Computed values

Y3ThIrI5 in Cm | r2SCAN+rVV10 | atomic volume 34.2 Å³/atom
RbPdCrF6 in Pnma | r2SCAN+U | atomic volume 15.2 Å³/atom
YGaN2 in P-4m2, -1% biaxial strain parallel to (001) | PET-OMAD-S (machine-learned potential) | atomic volume 14.3 Å³/atom
HfSnS3 in Pnma | DFT (PBE) | atomic volume 25.4 Å³/atom; vs observed: volume 23.42 Å³/atom (diffraction)
CoIr2Pd2 in R-3m | r2SCAN meta-GGA | atomic volume 13.9 Å³/atom
Mg2P3O6F7 in R32 | DFT (PBE) | atomic volume 24.4 Å³/atom
ScHf5 in P-62m | DFT (PBE) | atomic volume 22.6 Å³/atom
rock-salt ZnS in Fm-3m | PET-MAD-S 1.6 (machine-learned potential) | atomic volume 16.2 Å³/atom; vs observed: ZnS (P63mc): volume 19.81 Å³/atom (diffraction)
Ta5SnSi2 in I4/mcm | r2SCAN meta-GGA | atomic volume 16.9 Å³/atom
TiTaW2 in Cmm2 | PET-OMat-S (machine-learned potential) | atomic volume 16.8 Å³/atom
HfFe6Ge6 in P6/mmm | r2SCAN meta-GGA | atomic volume 13.8 Å³/atom; vs observed: volume 13.47 Å³/atom (diffraction)
BaHoFe2O5 in P4/mmm | DFT (PBEsol) | atomic volume 12.2 Å³/atom; vs observed: volume 12.95 Å³/atom (diffraction)
zinc-blende ZnSe in F-43m | r2SCAN+D3(BJ) | atomic volume 22.4 Å³/atom; vs observed: volume 22.76 Å³/atom (diffraction)
sphalerite-type cadmium selenide | DFT (PBEsol) | atomic volume 28.2 Å³/atom; vs observed: CdSe (P63mc): volume 28.05 Å³/atom (diffraction)
SrCdSe2 in R3m | r2SCAN+rVV10 | atomic volume 34.2 Å³/atom
LiIn(TeO3)2 in P3 | r2SCAN meta-GGA | atomic volume 15.6 Å³/atom
(H3O)Cs3(SO4)2·H2O in P1 | r2SCAN meta-GGA | atomic volume 15.9 Å³/atom
ordered Ta0.5Nb0.5C in P4/mmm, 1/1 superlattice | r2SCAN meta-GGA | atomic volume 11.2 Å³/atom
Mg2Si in Fm-3m, -2.25% biaxial strain in the (001) plane | r2SCAN meta-GGA | atomic volume 20.4 Å³/atom; vs observed: unstrained Mg2Si (Fm-3m): volume 21.22 Å³/atom (diffraction)
palladium(II) chloride in C2/c | r2SCAN+rVV10 | atomic volume 23.0 Å³/atom; vs observed: PdCl2 (Pnnm): volume 23.33 Å³/atom (diffraction)
Na2LiAlF6 in Pna21 | r2SCAN+rVV10 | atomic volume 11.2 Å³/atom; vs observed: Na2LiAlF6 (P21/c): volume 10.63 Å³/atom (293 K, diffraction)
La2YbO4 in Fd-3m | r2SCAN meta-GGA | atomic volume 18.4 Å³/atom
WTaCuAl5 in P4/mmm | MACE-MPA-0 (machine-learned potential) | atomic volume 14.8 Å³/atom
copper(III) fluoride in R-3c | DFT-LDA | atomic volume 10.8 Å³/atom
NiAs-type magnesium polonide | r2SCAN+rVV10 | atomic volume 28.5 Å³/atom
MnFeGe4 in P4/nbm | r2SCAN meta-GGA | atomic volume 14.9 Å³/atom
NbMoOsPt in Pmm2 | DFT-LDA | atomic volume 15.0 Å³/atom
SrMgSn in Pnma | r2SCAN+rVV10 | atomic volume 29.2 Å³/atom; vs observed: volume 29.35 Å³/atom (diffraction)
Lu3Y2Ge3 in Amm2 | r2SCAN meta-GGA | atomic volume 23.7 Å³/atom
lead sulfide in I41/a | DFT (PBE) | atomic volume 46.2 Å³/atom; vs observed: PbS (Fm-3m): volume 25.91 Å³/atom (150 K, diffraction)
gallium niobate in C2/m | r2SCAN+rVV10 | atomic volume 12.4 Å³/atom; vs observed: GaNbO4 (C2): volume 12.59 Å³/atom (diffraction)
GeV2O4 in Fd-3m | r2SCAN+U | atomic volume 10.7 Å³/atom